First-principles data

| Crystal | Space group | Method | Remark | Enthalpy of formation [eV atom⁻¹] | observed |
|---|---|---|---|---|---|
| monoclinic S5 Se1 Sn3 | Cm | rVV10 | - | -0.46 | - |
| trigonal Se4 Sn2 Te2 V1 | P3m1 | TM | doubtful: it includes the strain energy of another functional's geometry | -0.23 | - |
| rhombohedral ordered KBa0.5Sr0.5I3 | R3 | r2SCAN meta-GGA | - | -2.02 | - |
| rhombohedral Ba5 Pb2 Te4 | R-3m | optB86b-vdW | - | -1.45 | - |
| rhombohedral H6 Li1 Mg2 Re1 | R-3m | r2SCAN meta-GGA | - | -0.27 | - |
| orthorhombic Ac3 O7 W1 | Cmcm | r2SCAN+U | - | -3.30 | - |
| rhombohedral F2 Ni1 Pd1 | R-3m | r2SCAN+U+rVV10 | - | -1.19 | - |
| orthorhombic Hg2 Pb1 Se6 Zn3 | Pmm2 | HSE06 hybrid DFT | - | -0.56 | - |
| hexagonal Cl3 Eu3 O6 W1 | P63/m | r2SCAN meta-GGA | - | -2.77 | - |
| orthorhombic Hf1 Ni2 Ru4 Zn1 | Amm2 | DFT (PBEsol) | - | -0.05 | - |
| hexagonal Hf1 Sc1 Sn1 | P63/mmc | DFT (PBEsol) | - | -0.48 | - |
| monoclinic ordered Sn0.4Si0.2Ge0.4 | Cm | LAK | doubtful: it includes the strain energy of another functional's geometry | 0.13 | - |
| rock salt ScS | - | DFT (PBEsol) | - | -2.01 | formation enthalpy = -2.14 eV/atom (powder, 298 K, mass-loss Knudsen effusion) |
| hexagonal Co1 Hf3 Pd2 Zn3 | P-62m | r2SCAN meta-GGA | - | -0.42 | - |
| rhombohedral Au1 S2 V1 | R-3m | r2SCAN meta-GGA | - | -0.82 | - |
| rhombohedral Al1 Ce2 O6 Ti1 | R-3 | DFT-LDA | doubtful: it includes the strain energy of another functional's geometry | -3.55 | - |
| hexagonal C1 Mg1 Ti2 | P63/mmc | DFT (PBEsol) | - | -0.50 | - |
| rhombohedral Bi1 In1 S3 | R3m | SCAN+rVV10 | - | -0.54 | - |
| monoclinic Ge1 Si3 Ta1 Ti1 | C2 | r2SCAN meta-GGA | - | -0.43 | - |
| tetragonal In1 Ir1 Mg2 | P4/mmm | r2SCAN meta-GGA | - | -0.31 | - |
| tetragonal Ga1 Ru4 Zr5 | P4/mmm | r2SCAN meta-GGA | - | -0.66 | - |
| triclinic C13H10N2O4 | P-1 | r2SCAN+rVV10 | - | -0.06 | - |
| V2Ru5Si | Pbam | r2SCAN meta-GGA | - | -0.43 | - |
| trigonal Rh2 S6 Sr1 | P-31m | r2SCAN-L | - | -0.61 | - |